Simulation summary

Ag3AuO2 (R-3m); r2SCAN+rVV10; volume: 29.5 Å³/atom
CsPd2Hg3 (P6/mmm); DFT-PBEsol; net moment: 0.00 μB/atom
rock-salt NaCl (Fm-3m), +0.75% biaxial strain in the (001) plane; GW (G₀W₀@PBE); calculated smallest direct gap: 8.034 eV; vs experimental value: unstrained NaCl (Fm-3m): band gap 8.81 eV
lithium scandium oxide (I41/amd); DFT-HSE06; calculated least direct gap: 5.78 eV
Li2AgP (C2/c); r2SCAN+rVV10; energy of formation: -0.49 eV/atom
RhO(OH) (R3m); DFT-r2SCAN; calculated band gap: 1.55 eV
Cs2SrV4O12 (P4/mmm); r2SCAN+rVV10; volume: 18.2 Å³/atom; vs experimental value: volume 18.41 Å³/atom (diffraction)
potassium monoferrite (I-42d); r2SCAN+U; density: 3.35 g/cm³